{"compound": "HZO", "space_group": "P21", "method": "PBE0@PBE", "calculated minimum direct band gap [eV]": 6.485}
{"compound": "ScCuS2", "space_group": "P3m1", "method": "DFT (PBEsol)", "calculated minimum direct band gap [eV]": 1.481, "experimental value": "smallest direct gap 2.3 eV (optical absorption)"}
{"compound": "Al3AsSb2", "space_group": "I-4m2", "system": "same cell size and shape as Al3PSb2", "method": "PW91", "calculated minimum direct band gap [eV]": 1.035}
{"compound": "CdZnO2", "space_group": "Cm", "method": "DFT (PBE)", "remark": "doubtful: the gap is so narrow that the bands may be crossed or inverted", "calculated minimum direct band gap [eV]": 0.069}
{"compound": "MgZnO2", "space_group": "P-6m2", "system": "-2% uniaxial strain along [1-100]", "method": "HSE06@PBE", "calculated minimum direct band gap [eV]": 3.808, "experimental value": "MgZnO2 (alloy, P63mc): band gap 4.5 eV (film)"}
{"compound": "cubic perovskite potassium magnesium trifluoride", "method": "GW (G₀W₀@PBE)", "calculated minimum direct band gap [eV]": 11.69}
{"compound": "GeHfO4", "space_group": "Cmmm", "method": "HSE06@PBE", "calculated minimum direct band gap [eV]": 3.221}
{"compound": "1T-tin(IV) selenide", "space_group": "P-3m1", "system": "+3% biaxial (0001) strain at constant perpendicular cell length", "method": "PBEsol0", "remark": "doubtful: the step to a band edge, which was taken from another method's bands, may not hold here", "calculated minimum direct band gap [eV]": 1.437, "experimental value": "unstrained SnSe2 (CdI2 type, P-3m1): smallest direct gap 1.97 eV (single crystal, 77 K, allowed direct transitions, optical absorption edge)"}
{"compound": "antiperovskite Sr3NSb", "system": "biaxially strained by +0.8% in the (111) plane", "method": "PW91", "calculated minimum direct band gap [eV]": 0.226, "experimental value": "unstrained Sr3NSb (Pm-3m): band gap 1.15 eV (powder, diffuse reflectance)"}
{"compound": "rock-salt LaP", "space_group": "Fm-3m", "method": "SCAN", "remark": "doubtful: the gap is so narrow that the bands may be crossed or inverted", "calculated minimum direct band gap [eV]": 0.359}
{"compound": "2H-SiC", "space_group": "P63mc", "method": "GFN1-xTB (tight binding)", "calculated minimum direct band gap [eV]": 4.221, "experimental value": "SiC (3C, F-43m): smallest direct gap 6.0 eV (298 K)"}
{"compound": "MgZnSe2", "space_group": "P3m1", "method": "HSE06@PBE", "calculated minimum direct band gap [eV]": 2.654}